Calculated properties

Formula & Space group & System & Functional & Remark & Result & measured \\
\hline
ordered Cs0.5Rb0.5SbF4 & No. 5 & - & r2SCAN & - & lowest zone-center optical phonon frequency (negative if imaginary) 26.57 cm-1; one-third of the trace of the high-frequency dielectric tensor 2.285; polarization-averaged long-wavelength refractive index 1.512 & - \\
Fr2PuCl6 & No. 164 & - & r²SCAN+U & - & net magnetic moment μ 0.44 Bohr magnetons per atom & - \\
Ca4BiAsBr2 & No. 10 & - & r²SCAN+rVV10 & - & energy above the convex hull 73 meV/atom; cohesive energy E_c 3.80 eV atom⁻¹; mass per unit volume 4.17 g/cm3; SOC-corrected formation energy -1.616 eV atom⁻¹ & - \\
ZnCd4In2S8 & No. 119 & - & PET-OMAD-S (machine-learned potential) & - & modulus of rigidity (Hill average) 18.90 GPa; Young's modulus (Voigt–Reuss–Hill average) 49.88 GPa; C11 73.04 GPa; C12 23.36 GPa; C13 40.09 GPa; C33 62.78 GPa & - \\
Ag2ZnSiS4 & Pc & - & r2SCAN & - & Ag-projected ⟨ω_ph⟩ 69 cm-1; Zn-projected ⟨ω_ph⟩ 141 cm-1; Si-projected ⟨ω_ph⟩ 383 cm-1; S-projected ⟨ω_ph⟩ 266 cm-1 & - \\
tau-boride Hf2Co21B6 & - & - & r2SCAN & - & Fermi-level density of states g(E_F) in the presence of SOC 0.93 per eV per atom; cohesive energy E_c including the spin-orbit interaction 5.27 eV atom⁻¹ & - \\
Ag3MnBr2F6 & No. 12 & - & r²SCAN+U & - & density of electronic states at ε_F 0.46 per eV per atom & - \\
La4HfN5 & No. 79 & - & r2SCAN & - & ρλ product along the least favorable axis 40.4 ×10⁻¹⁶ Ω m² & - \\
RhBO3 & R-3c & - & the Bethe-Salpeter equation (on r²SCAN's bands) & - & lowest singlet exciton binding energy from the Bethe–Salpeter equation 0.794 eV; ΔE_ST 405.6 meV; polarization-maximized oscillator strength of the lowest bright excitonic transition 0.4 per nm³; total oscillator strength of the lowest bright exciton 0.24 per nm³; energy of the first non-dark singlet exciton relative to the lowest singlet 595 meV; energy offset ΔE of the lowest optically bright exciton from the lowest singlet state 611 meV & - \\
amorphous Al$_{0.72}$Sr$_{0.17}$Si$_{0.11}$O$_{1.015}$N$_{0.303}$ & - & - & r²SCAN+rVV10 & a learned potential made the glass & mass density ρ_m 3.345 g/cm3; elastic modulus (E) 130.030 GPa; mean cation coordination number 4.709; mean bond distance 2.022 Å; energy of formation -2.761 eV atom⁻¹ & - \\
tungstenite (tungsten disulfide) & No. 194 & hafnium dopant on a tungsten site & HSE06 & - & E_ZPL (hole capture, initial charge -2) 0.86 eV; lattice relaxation energy for hole capture by the -2 charge state 0.02 eV; luminescence band maximum for radiative capture of a hole by the defect with charge -2 0.85 eV; FWHM at 300 K of the luminescence from hole capture by a centre of charge -2 0.07 eV & - \\
C12H12N4NiO4 & No. 70 & - & r²SCAN+rVV10 & - & electron effective mass along a 2.9 m_0; m_e*[010] 12 m_0 & - \\
Sr3Pt3In & No. 12 & - & r2SCAN & - & enthalpy of formation -0.86 eV atom⁻¹ & - \\
In0.1875Al0.125Ga0.6875As/Al0.8125Ga0.1875As0.8125P0.1875 on GaAs(001) & - & - & HSE06+SOC & - & conduction-band offset (Al0.8125Ga0.1875As0.8125P0.1875 minus In0.1875Al0.125Ga0.6875As) 0.170 eV; valence-band offset (In0.1875Al0.125Ga0.6875As minus Al0.8125Ga0.1875As0.8125P0.1875) 0.547 eV; theoretical band gap of In0.1875Al0.125Ga0.6875As 1.23 eV; theoretical band gap of Al0.8125Ga0.1875As0.8125P0.1875 1.95 eV & - \\
BaZn(BO3)F & P-6 & Li on Zn's site & r²SCAN with HSE06 band edges & further charges may be stable & (0/-1) defect level above the top of the valence band 1.61 eV; (0/-1) defect level below the bottom of the conduction band 3.87 eV & - \\
ordered Mg0.25Zn0.75Se & No. 215 & Mg 2p, reference: magnesium, in space group 194 & r2SCAN & - & electron binding energy with the valence band edge E_v taken as zero 49.32 eV; chemical shift of the core level -0.18 eV; initial-state term of the binding energy shift ΔE_B -1.39 eV; final-state contribution to the CLS 1.21 eV & - \\
K2HfH6 & P-62m & interstitial H, in equilibrium with the phases into which the crystal would decompose & r²SCAN with HSE06 band edges & - & defect formation energy E^f for a mid-gap Fermi level 1.46 eV & - \\
Ge2TeSe & R3m & - & HSE06 & - & theoretical E_g^dir 1.43 eV; theoretical band-gap energy (incl. SOC) 0.29 eV; theoretical minimum vertical band gap in the presence of SOC 1.34 eV & - \\
Cu3Te2 & No. 113 & - & HSE06 & - & theoretical band-gap energy 0.00 eV & - \\
CsCoC4O4 & No. 82 & - & HSE06+BSE & - & lowest dipole-allowed exciton energy 2.996 eV; refractive index at 589 nm including excitonic effects 1.885 & - \\
TiNbRu3Ga & No. 38 & +1.5% uniaxial strain parallel to [001] & HSEsol & - & average volume per atom 14.2 A^3/atom & - \\
NiIrAsO6 & No. 163 & - & HSE06 & - & theoretical band-gap energy 0.47 eV & - \\
HfZrS3Se & Pm & -1% uniaxial strain along [001] & HSE06+D3 & without LO-TO splitting & highest Γ-point phonon frequency 328 cm-1 & - \\
potassium electro-sodalite (K4Al3Si3O12) & - & - & r2SCAN & - & elastic modulus c11 92.0 GPa; elastic modulus c12 35.8 GPa; elastic modulus c44 40.5 GPa & - \\
rutile MnF2 & P42/mnm & - & revTPSS & - & isotropic modulus of rigidity 26.2 GPa; tensile modulus (isotropic) 71.5 GPa; effective isotropic Poisson ratio 0.367; C11 100 GPa; C12 81.5 GPa; C13 74.6 GPa & shear modulus 30.8 GPa (rutile, 298 K, Hill average from single-crystal elastic constants, ultrasonic pulse), Poisson's ratio 0.349 (rutile, 293 K, Hill average of single-crystal constants, pulse ultrasonic), C11 103 GPa (rutile, single crystal, ultrasonic light diffraction), C12 82 GPa (single crystal, 200 K, ultrasonic velocity), C13 70.9 GPa (295 K, average of earlier room-temperature measurements) \\
K3Sr2PtO6 & No. 12 & - & r²SCAN shifted to the HSE06 gap & - & index of refraction at 589 nm along a principal axis tilted 48° from a 1.22; real part of the refractive index for E ∥ b at 589 nm 1.73; n at 589 nm along the indicatrix axis 29° from the crystallographic c axis 1.89 & - \\
SrCaCr2O8 & I-4m2 & - & r2SCAN & - & Pugh's ductility index (B/G) 2.89; longitudinal sound velocity 5.55 km/s; S-wave velocity V_S 2.70 km/s; average sound velocity 3.03 km/s; θ_D 370 K; amorphous limit of the lattice thermal conductivity 1.0 W/mK & - \\
PdAg2Au3 & No. 70 & - & r2SCAN & - & volume-normalized absorption cross section of a small nanosphere in water (400–700 nm) 27 μm²/μm³; volume-normalized absorption cross section of a small nanosphere in water (700–1350 nm) 4.1 μm²/μm³ & - \\
lutetium tantalate (LuTaO4) & No. 88 & hydrogen in an interstitial position, under the most favorable growth conditions for the defect & r²SCAN with HSE06 band edges & - & charge-state +1 formation energy (E_F at the VB maximum) -1.72 eV; charge-state -1 formation energy (E_F at the VB maximum) 6.33 eV & - \\
PbGa2I6 & R3 & - & r²SCAN+rVV10 & - & electron effective mass m* 0.98 m_0 & - \\
Na2TlNp3Te6 & No. 12 & - & r²SCAN+rVV10 & - & energy above the convex hull 8 meV/atom; cohesive energy E_c 4.09 eV atom⁻¹; mass per unit volume 7.02 g/cm3; SOC-corrected formation energy -1.142 eV atom⁻¹ & - \\
C-type yttrium oxide & - & fluorine–germanium complex (F_O–Ge_Y) & r2SCAN & some electrons of F_O–Ge_Y(-4) may be the host's own; the host may rearrange around F_O–Ge_Y(-4) & metastable (-3/-4) defect level above the top of the valence band 4.66 eV & - \\